First-principles data

Compound; Symmetry; Method; V/N [Å³/atom]; measured
Ruddlesden-Popper Sr2SnO4; I4/mmm; HSE06 hybrid DFT; 15; -
Ca2Ni6BP; R-3m; r2SCAN meta-GGA; 14; -
Li2TeCl6; P321; r²SCAN+rVV10; 23; -
kingstonite (Rh3S4); -; r2SCAN meta-GGA; 16; -
Cs3BO3; Pbam; r2SCAN meta-GGA; 23; -
ZnTe; F-43m; DFT (PBEsol); 28; volume = 28.22 Å³/atom (diffraction)
CaFeCoSiP; Imm2; rev-vdW-DF2; 14; -
WRhPt; Imm2; AM05; 14; -